Computed values

formula  symmetry  case  functional  result  experiment
Cd2Zn3Se2Te3  R3m  -  DFT-PBE  lattice constant a 4.371 angstrom; unit-cell parameter c 53.74 angstrom; calculated density 5.389 g/cc; mean nearest-neighbour distance 2.616 angstrom; shortest interatomic distance 2.477 angstrom  -
Sr₂SiS₄  Fd3̄m  -  DFT-r2SCAN  calculated density 3.12 g/cc; cohesive energy (E_coh) 4.42 eV atom⁻¹  Sr2SiS4 (monoclinic, P21/m): density = 3.23 g/cm³ (X-ray density)
KYS2  R-3m  -1.5% biaxial strain in the (0001) plane  DFT-PBEsol  Debye temperature from elastic constants 352.6 K  -
La₄O₄SeS  P3̄m1  -  DD-r2SCANH with spin-orbit coupling  calculated electronic band gap 3.87 eV  -
Fe₄(OH)F₇  P1  -  r2SCAN+U  magnetic moment per atom 0.00 Bohr magnetons per atom  -
Ba₂Lu₂S₅  Cmcm  -  r2SCAN+rVV10  calculated density 5.50 g/cc; energy relative to competing phases 86 meV atom⁻¹; cohesive energy (E_coh) 5.59 eV atom⁻¹  -
cubic ZrN  -  -2% biaxial strain in the (001) plane  DFT-PBEsol  density of states within about 0.2 eV of the Fermi energy 0.315 states/eV per atom; avg. Fermi velocity v_F 10.47 10⁵ m/s; free-carrier plasma energy averaged over all directions 9.164 eV; ab-plane unscreened plasma frequency 9.262 eV; ħω_p,c 8.963 eV; ρ × λ (directional average) 6.417 10⁻¹⁶ Ω m²  ZrN (Fm-3m): plasma energy = 8.08 eV (film, Drude-Lorentz fit to a published dielectric function), plasma energy = 8.07 eV (at room temperature, by spectroscopic ellipsometry, on an epitaxial film), plasma energy = 7.35 eV (film, 295 K, Drude-Lorentz fit to published optical spectra)
CaCl₂  Fm3̄m  -  PET-OMAD-S (machine-learned potential)  polycrystalline longitudinal sound velocity 4.950 km/s; shear sound speed (polycrystalline) 2.408 km/s; Debye temperature from elastic constants 278.4 K  -
FeAlF6  R-3  -  DFT-r2SCAN  calculated density 3.51 g/cc; energy relative to competing phases 20 meV atom⁻¹; cohesive energy (E_coh) 4.92 eV atom⁻¹  -
Ba₄Fe₃TiO₁₂  Im3̄  -  r2SCAN+U  formation enthalpy -2.46 eV atom⁻¹  -
2H-Si  -  +1.5% biaxial strain in the (10-10) plane  GFN1-xTB (tight binding)  volume 22.5 Å3/atom  unstrained Si (Fd-3m): volume = 20.02 Å³/atom (diffraction)
LiYRuH6  F-43m  -  DD-r2SCANH with spin-orbit coupling  DD-r2SCANH minimum direct gap minus fundamental gap 0.07 eV  -
orthorhombic SiS₂  -  -1.2% biaxial strain in the (100) plane  PBE+D3(BJ)  lattice constant a 5.426 angstrom; lattice constant b 9.408 angstrom; unit-cell parameter c 5.456 angstrom; calculated density 2.199 g/cc; mean nearest-neighbour distance 2.137 angstrom; shortest S–X distance (X in the first shell) 2.137 angstrom  SiS2 (Ibam): a = 5.564 Å (structure determination, on the paper's own axes); unstrained SiS2 (orthorhombic, Ibam): density = 2.02 g/cm³
LiF  P63/mmc  -  r2SCAN, of the electrons alone, at long wavelengths  optical refractive index 1.365; Δn 0.004  LiF (Fm-3m): refractive index = 1.392 (single crystal, average index)
UO₂(SeO₄)  P2₁/c  -  HSE06+D3  calculated E_g (direct) 4.59 eV; calculated density 5.69 g/cc; energy relative to competing phases 1 meV atom⁻¹  -
InBSb₂  R3m  -  r2SCAN+D3(BJ)  density of states within about 0.2 eV of the Fermi energy 0.144 states/eV per atom  -
MgZn2O3  P3m1  -  rigid-ion Morse (force field)  volume 11.8 Å3/atom  -
W3Re  P2/m  -  DFT-PBEsol  lattice constant a 2.720 angstrom; lattice constant b 4.435 angstrom; unit-cell parameter c 5.192 angstrom; calculated density 19.87 g/cc; mean nearest-neighbour distance 2.707 angstrom; angle β between the conventional lattice vectors a and c 100.1 degrees  -
ordered InGe₀.₅Si₀.₅O₃  P312  temperature: 300, carriers: holes, doping: 19  DFT-r2SCAN  hole mobility μ_h at 300 K along the second-highest-mobility axis (AMSET) 10 cm² V⁻¹ s⁻¹; fraction of hole scattering due to polar phonons in the pure crystal at 300 K 95 %; inverse hole lifetime due to polar phonons in the impurity-free crystal at 300 K 55.8 per ps; AMSET carrier mobility at a p-type doping level of 10¹⁹ cm⁻³ and T = 300 K 32 cm² V⁻¹ s⁻¹; AMSET-predicted p-type electrical conductivity at a carrier density of 10¹⁹ cm⁻³ and T = 300 K 51 S/cm; dimensionless figure of merit at 300 K, optimized over hole concentration, for an assumed phonon thermal conductivity 0.22  -
SrCd₄  I4/mmm  -  MACE-MPA-0 (machine-learned potential)  incompressibility 31 GPa  -
ScZr₃Cd₄  Im3̄m  -  DFT-PBE  transport spin polarisation P_t (negative for minority spin) 0.0 %  -
epsilon-TiH2  I4/mmm  -  DFT-PBEsol  Debye temperature from elastic constants 450.3 K  -
CaMg₂As₂  P3̄m1  -  DFT-PBEsol  frequency of the lowest Γ-point optical mode (negative values denote imaginary frequencies) 110.4 cm-1; average κ_L at 300 K 5.785 W m-1 K-1; lattice thermal conductivity perpendicular to the c axis at 300 K 6.031 W m-1 K-1; lattice thermal conductivity κ_L along c at 300 K 5.293 W m-1 K-1; orientation-averaged phonon thermal conductivity at 300 K for isotopically pure material 5.851 W m-1 K-1  -
Mn₂RuRh  Fm3̄m  -  DFT-r2SCAN  calculated density 9.56 g/cc; cohesive energy (E_coh) 4.80 eV atom⁻¹; D(E_F) 0.60 per eV per atom  -